MnH2Se2 (space group C2/m) | r2SCAN+SOC | m_L(Mn) with the spin axis along [0.04 0 1]: 0.028 μ_B | orbital moment μ_L of Mn for b-axis magnetisation: 0.024 μ_B
rhombohedral Na3Sc3CrSe8 (sodium scandium chromium selenide) (space group R-3m) | r²SCAN | Sc 3d electron count per atom (filled states): 1.6 | Cr 3d electron count per atom (filled states): 4.7 | band center ε_3d − E_F of occupied Cr states: -1.59 eV | Se 4p electron count per atom (filled states): 4.8 | band center ε_4p − E_F of occupied Se states: -1.95 eV
tetragonal XeF2 (space group I4/mmm), at 6 GPa | HSE06+D3 | wavenumber of the lowest-lying optical phonon at the Brillouin zone centre (negative if imaginary): 178.0 1/cm
ScRhSi3 (space group Cmmm) | r²SCAN | Drude plasma frequency: 4.06 eV | rms electron group velocity at E_F: 5.20 ×10⁵ m/s | resistivity–mean free path product (ρλ): 17.0 ×10⁻¹⁶ Ω m² | ħω_p,min: 2.66 eV | plasma frequency along the direction where it is highest: 4.64 eV | ρλ along the most favorable axis: 13.1 ×10⁻¹⁶ Ω m²
Y2CoZn2 (space group C2/m) | r²SCAN | nearest-neighbour bond length d(Co–Zn): 2.44 angstrom | shortest Zn–Zn bond length: 2.63 angstrom | nearest-neighbour bond length d(Y–Co): 2.81 angstrom
NiSb(PO4)2 (space group P21/m) | r2SCAN+U | atomic volume: 12 A^3/atom
HfTi3C2N2 (space group P4mm), (110) surface, 6.5 Å film | r2SCAN+SOC (remark: doubtful: it includes the strain energy of another functional's geometry) | surface formation energy: 1.5 J m⁻²
tetragonal Rb2GeBr2I2 (space group I4/mmm) | PBEsol | formation energy per atom: -1.3 eV per atom
monoclinic WSb2O6 (space group P21), for T = 600 K | r²SCAN | cubic anharmonic force as a percentage of the harmonic force at classical thermal displacements: 20 | four-phonon percentage of the total scattering rate of heat-carrying phonons: 15 | percentage contribution of tunneling to thermal conductivity: 38
hexagonal YSi2 (10-11)/4H SiC (11-20) contact | r2SCAN+rVV10 with HSE06 band edges (remark: this method failed a lab check: a barrier's change between two metals on one substrate) | Φ_Bn: 1.50 eV | Φ_Bp: 1.65 eV
monoclinic Ca2YMgTe4 (calcium yttrium magnesium telluride) (space group P2/m) | r2SCAN+rVV10 | single-crystal elastic constant C11: 84.0 GPa | single-crystal elastic constant C12: 27.3 GPa | single-crystal elastic constant C13: 35.2 GPa | single-crystal elastic constant C22: 86.3 GPa | single-crystal elastic constant C23: 34.2 GPa | single-crystal elastic constant C33: 74.3 GPa
monoclinic La6IrS5 (lanthanum iridium sulfide) (space group C2/m) | r2SCAN+rVV10 | single-crystal elastic constant C11: 124 GPa | single-crystal elastic constant C12: 54.1 GPa | single-crystal elastic constant C13: 61.4 GPa | single-crystal elastic constant C22: 128 GPa | single-crystal elastic constant C23: 60.1 GPa | single-crystal elastic constant C33: 120 GPa
Te3O7 (space group C2/c) | HSE06+D3 | calculated min. direct gap: 1.47 eV | calculated density: 6.47 g/cm3 | energy relative to competing phases: 132 meV per atom
SrPdIn4 (space group Cmcm) | r²SCAN | unscreened Drude plasma frequency ħω_p: 5.03 eV | lowest principal unscreened plasma frequency: 4.25 eV | lowest plasmon energy: 11.37 eV | plasmonic figure of merit −ε′/ε″ at 633 nm: 0.84 | fraction of incident sunlight absorbed by an opaque specimen: 28 % | light transmittance τ_v of a 10 nm layer: 25 %
NbCrFe (space group Amm2) | r²SCAN | single-crystal elastic constant C11: 259 GPa | single-crystal elastic constant C12: 126 GPa | single-crystal elastic constant C13: 110 GPa | single-crystal elastic constant C22: 300 GPa | single-crystal elastic constant C23: 134 GPa | single-crystal elastic constant C33: 313 GPa
orthorhombic Sc-Ag-Zn compound Sc11Ag4Zn9 (space group Cmmm) | r²SCAN | nearest-neighbour bond length d(Ag–Zn): 2.65 angstrom | nearest-neighbour bond length d(Sc–Ag): 2.84 angstrom | nearest-neighbour bond length d(Sc–Zn): 2.88 angstrom
tetragonal La-Mg-Co-Sn compound La2MgCoSn (space group P4/mmm) | r²SCAN | imaginary part of the dielectric constant due to interband transitions at 0.5 eV: 47 | imaginary part of the dielectric constant due to interband transitions at 0.75 eV: 51 | imaginary part of the dielectric constant due to interband transitions at 1 eV: 51 | imaginary part of the dielectric constant due to interband transitions at 1.25 eV: 33 | imaginary part of the dielectric constant due to interband transitions at 1.5 eV: 17 | imaginary part of the dielectric constant due to interband transitions at 2 eV: 14
trigonal Ba2CaTe3 (barium calcium telluride) (space group P-3m1) | HSE06 | calculated min. direct gap: 2.83 eV | calculated electronic band gap E_g with SOC included: 1.90 eV | calculated min. direct gap (incl. SOC): 2.58 eV
tetragonal CsCd4As3 (cesium cadmium arsenide) (space group P4/mmm) | r2SCAN+rVV10 | atomic volume: 27 A^3/atom; vs expt.: volume = 27.29 Å³/atom (200 K, diffraction)
Pd7AlGe2 (space group I4/mmm) | r²SCAN | main component V_zz of the EFG tensor at Al: -0.42 ×10²¹ V/m² | (V_xx − V_yy)/V_zz at the Al site: 0.00 | magnitude of C_Q(Al): 1.49 MHz | maximum aluminum nuclear quadrupole resonance (NQR) frequency: 0.448 MHz | main component V_zz of the EFG tensor at Ge: -0.92 ×10²¹ V/m² | (V_xx − V_yy)/V_zz at the Ge site: 0.00
orthorhombic Ca2PtO4 (calcium platinum oxide) (space group Cmmm), at 3 GPa | HSE06 (remark: doubtful) | hole effective mass (harmonic mean over directions): 1.652 m₀
hexagonal LaFeCo3B (lanthanum iron cobalt boride) (space group P6/mmm) | r²SCAN | Co 3d electron count per atom (filled states): 7.8 | band center ε_3d − E_F of occupied Co states: -1.93 eV | B 2p electron count per atom (filled states): 2.7 | band center ε_2p − E_F of occupied B states: -3.87 eV
monoclinic Pt2SnS6 (platinum tin sulfide) (space group C2/m), antisite Sn on the S sublattice, atomic position 4i: 0.32, 0, 0.42 | HSE06 | (+/2+) CTL above the VBM: 0.31 eV | (+/2+) CTL below the CBM: 1.61 eV | (0/+) CTL above the VBM: 0.65 eV | (0/+) CTL below the CBM: 1.28 eV | (−/0) CTL above the VBM: 1.16 eV | (−/0) CTL below the CBM: 0.77 eV
monoclinic As2Te3 (100) on a cubic ZnS (110) substrate, coincidence cell 2 | r2SCAN+rVV10 with HSE06 band edges | VBO (As2Te3 relative to ZnS): 1.27 eV | CBO (As2Te3 relative to ZnS): -1.47 eV
Cs2PdI3Br (space group Amm2) | r2SCAN+rVV10 | electron band mass: 0.78 m₀
YTi2Pt2 (space group I4/mmm) | r²SCAN | real part ε_1 of the complex permittivity for 633 nm light: 3.0 | ε_2 at 633 nm: 20
monoclinic ordered BeZn1.5Cd0.5SeTe2 (space group C2), -1% [100] uniaxial strain | PBEsol0 | calculated E_gap: 2.6 eV
cubic ordered ZnTe0.25Se0.75 (space group P-43m), neutral missing Te atom, μ_Te at the Te-rich limit | r2SCAN+rVV10 | formation energy of the unrelaxed defect: 4.33 eV | net moment change: 0.0 μ_B
cubic MgZr3N4 (magnesium zirconium nitride) (space group Pm-3m), wavelength: 633, thickness: 10 | r²SCAN | 633 nm reflectivity contrast between light polarizations: 0 points
NaZnGaF6 (space group P-31c) | r²SCAN | main component V_zz of the EFG tensor at F: -7.64 ×10²¹ V/m² | (V_xx − V_yy)/V_zz at the F site: 0.88
monoclinic LiEuP4O12 (space group C2/c), for T = 300 K | r²SCAN | a-axis lattice thermal conductivity of a single 100 nm grain: 2.1 W m-1 K-1 | lattice thermal conductivity along the b axis within a single 100 nm grain: 2.1 W m-1 K-1 | c-axis κ_ph within one 100 nm crystallite: 1.7 W m-1 K-1
tetragonal Ca-La-Zn compound Ca4LaZn5 (space group P4/mmm) | r²SCAN | absorption cross section per particle volume (C_abs/V) for a small sphere immersed in water, 400 to 700 nm: 30 μm²/μm³ | absorption cross section per particle volume (C_abs/V) for a small sphere immersed in water, 700 to 1350 nm: 6.1 μm²/μm³